{"compound": "CoAgZn6", "space_group": "P-6m2", "method": "DFT-r2SCAN", "formation enthalpy [eV per atom]": 0.00}
{"compound": "antiperovskite Lu3InN", "space_group": "Pm-3m", "method": "DFT-r2SCAN", "formation enthalpy [eV per atom]": -1.14}
{"compound": "Be3Zn3S2Se4", "space_group": "Cm", "method": "DFT-r2SCAN", "formation enthalpy [eV per atom]": -0.92}
{"compound": "GaAl2As3", "space_group": "C222", "method": "PET-OMAD-S (machine-learned potential)", "formation enthalpy [eV per atom]": -0.39}
{"compound": "K2WO4", "space_group": "C2/m", "method": "vdW-DF3-opt2", "formation enthalpy [eV per atom]": -2.35, "experimental value": "formation enthalpy -1581 kJ/mol"}
{"compound": "AgAuCu4", "space_group": "C2/m", "system": "superlattice period 2 + 2", "method": "DFT-r2SCAN", "formation enthalpy [eV per atom]": 0.03}
{"compound": "BaZn2GaSi", "space_group": "I4mm", "method": "DFT-PBEsol", "formation enthalpy [eV per atom]": -0.36}
{"compound": "CsNa2Hg2F7", "space_group": "I4/mmm", "method": "DFT-r2SCAN", "formation enthalpy [eV per atom]": -2.28}
{"compound": "YFeGe2O7", "space_group": "C2/m", "method": "r²SCAN+U", "formation enthalpy [eV per atom]": -2.36}
{"compound": "chalcopyrite AgInTe2", "method": "PBE0", "formation enthalpy [eV per atom]": -0.43, "experimental value": "formation enthalpy -115 kJ/mol (at 298 K, by electromotive force measurements)"}
{"compound": "Mg4SnSiO8", "space_group": "P3m1", "method": "DFT-r2SCAN", "formation enthalpy [eV per atom]": -2.69}
{"compound": "YCoGa6", "space_group": "P4/mmm", "method": "DFT-r2SCAN", "formation enthalpy [eV per atom]": -0.35}
{"compound": "TaNbFe2B2", "space_group": "Amm2", "method": "DFT-r2SCAN", "formation enthalpy [eV per atom]": -0.53}
{"compound": "Ni2VTe3", "space_group": "P63/mmc", "method": "r²SCAN+rVV10", "formation enthalpy [eV per atom]": -0.26}
{"compound": "V3NiRh4", "space_group": "Pmma", "method": "DFT-r2SCAN", "formation enthalpy [eV per atom]": -0.36}
{"compound": "Ti3MoRu4", "space_group": "P4/mmm", "method": "DFT-PBEsol", "formation enthalpy [eV per atom]": -0.50}
{"compound": "MnFeCoSn", "space_group": "Pmmm", "method": "DFT-PBEsol", "formation enthalpy [eV per atom]": 0.06}
{"compound": "Ba2AcAg5Se6", "space_group": "C2/m", "method": "r²SCAN+rVV10", "formation enthalpy [eV per atom]": -1.21}
{"compound": "BaIrRhC2", "space_group": "I-4m2", "method": "PET-OMat-S (machine-learned potential)", "formation enthalpy [eV per atom]": 0.12}
{"compound": "LaInO", "space_group": "P4/nmm", "method": "DFT-HSE06", "formation enthalpy [eV per atom]": -2.13}
{"compound": "Ce2HfN2S2", "space_group": "I4/mmm", "method": "MACE-MPA-0 (machine-learned potential)", "formation enthalpy [eV per atom]": -1.83}
{"compound": "Sr3AgF7", "space_group": "Cmcm", "method": "DFT-r2SCAN", "formation enthalpy [eV per atom]": -3.57}
{"compound": "TaTiPt10", "space_group": "C2/m", "method": "BEEF-vdW", "remark": "doubtful: it includes the strain energy of another functional's geometry", "formation enthalpy [eV per atom]": -0.54}
{"compound": "BaZnBi2", "space_group": "I4/mmm", "method": "r²SCAN+rVV10", "formation enthalpy [eV per atom]": -0.62}